Simulation summary

## rhombohedral AsCKO in R3m, rhombohedral
GGA-PBEsol results
static dielectric constant: 7

## ZrVO3(PO4) in P-1
r²SCAN results
static dielectric constant: 10

## monoclinic strontium tantalum oxide (Sr3Ta2O8) in Pm, monoclinic
r²SCAN results
static dielectric constant: 38

## cubic boron phosphide (BP) in F-43m, cubic, fixed BAs cell
r2SCAN+D3(BJ)-ATM results
static dielectric constant: 9
experiment: unstrained BP (F-43m): static permittivity 11